VLiI4 in P-1 | r2SCAN+U+rVV10 shifted to the HSE06 gap | refractive index (589 nm, 48° from c) 2.01 | refractive index for 589 nm light polarised at an angle of 39° to the a-axis 2.08 | refractive index at 589 nm in a direction 42° from the b axis 2.27
PuCd2Ag3O6 in C2/m | r2SCAN shifted to the HSE06 gap | refractive index (589 nm, 10° from c) 2.35 | refractive index at 589 nm in a direction 39° from the b axis 2.36 | refractive index for 589 nm light polarised at an angle of 41° to the a-axis 2.37
ZnSiAsP in I2_12_12_1 | r2SCAN shifted to the HSE06 gap | a-axis refractive index at 589 nm 3.46 | refractive index along the b axis at 589 nm 3.45 | nc(589 nm) 3.51
PmPbRbCl6 in P-31c | r2SCAN+rVV10 shifted to the HSE06 gap | no(589 nm) 1.80 | nc(589 nm) 1.75
BaBi6O20P4 in P-1 | r2SCAN shifted to the HSE06 gap | refractive index at 589 nm in a direction 32° from the b axis 2.02 | refractive index at 589 nm nearly normal to the ab plane 2.07 | refractive index for 589 nm light polarised at an angle of 53° to the a-axis 2.07
USr3O6 in P2_1/c | r2SCAN shifted to the HSE06 gap | refractive index (589 nm, 19° from c) 1.92 | refractive index along the b axis at 589 nm 1.93 | refractive index for 589 nm light polarised at an angle of 16° to the a-axis 1.94
Cs2KInI4 in P2/m | r2SCAN+rVV10 shifted to the HSE06 gap | refractive index at 589 nm nearly normal to the ab plane 1.95 | refractive index along the b axis at 589 nm 1.97 | refractive index for 589 nm light polarised at an angle of 3° to the a-axis 1.97
Na2SeO4 in Fddd | r2SCAN shifted to the HSE06 gap | a-axis refractive index at 589 nm 1.61 | refractive index along the b axis at 589 nm 1.63 | nc(589 nm) 1.59 [observed: refractive index = 1.52 (powder, at 589 nm, middle principal value, grain immersion), refractive index = 1.534 (powder, at 589 nm, greatest principal value, grain immersion)]
NASICON-type Zr2Na4Ge3O12 | r2SCAN shifted to the HSE06 gap | no(589 nm) 1.76 | nc(589 nm) 1.73
C14H14O3 in P-1 | r2SCAN+rVV10 shifted to the HSE06 gap | refractive index for 589 nm light polarised at an angle of 20° to the a-axis 1.58 | refractive index at 589 nm in a direction 15° from the b axis 2.02 | refractive index (589 nm, 39° from c) 2.47
Ti3CuLa2Sr2O12 in P4/mmm | r2SCAN shifted to the HSE06 gap | no(589 nm) 2.50 | nc(589 nm) 2.22
C22H14N2 in P-1 | r2SCAN+rVV10 shifted to the HSE06 gap | refractive index at 589 nm in a direction 17° from the b axis 1.56 | refractive index for 589 nm light polarised at an angle of 40° to the a-axis 1.83 | refractive index for 589 nm light polarised at an angle of 51° to the a-axis 2.51
K4Y3PuSe8 in R-3m | r2SCAN+rVV10 shifted to the HSE06 gap | no(589 nm) 2.37 | nc(589 nm) 2.19
Pa2LiK3S6 in C2/m | r2SCAN+rVV10 shifted to the HSE06 gap | n(589 nm, E ⊥ ab) 2.14 | refractive index along the b axis at 589 nm 2.28 | a-axis refractive index at 589 nm 2.28
MoKSbO5 in P2_1/c | r2SCAN shifted to the HSE06 gap | refractive index (589 nm, 13° from c) 1.97 | refractive index along the b axis at 589 nm 1.98 | refractive index for 589 nm light polarised at an angle of 31° to the a-axis 2.00
Ga2PbO4 in Ama2 | r2SCAN shifted to the HSE06 gap | a-axis refractive index at 589 nm 1.96 | refractive index along the b axis at 589 nm 1.97 | nc(589 nm) 2.00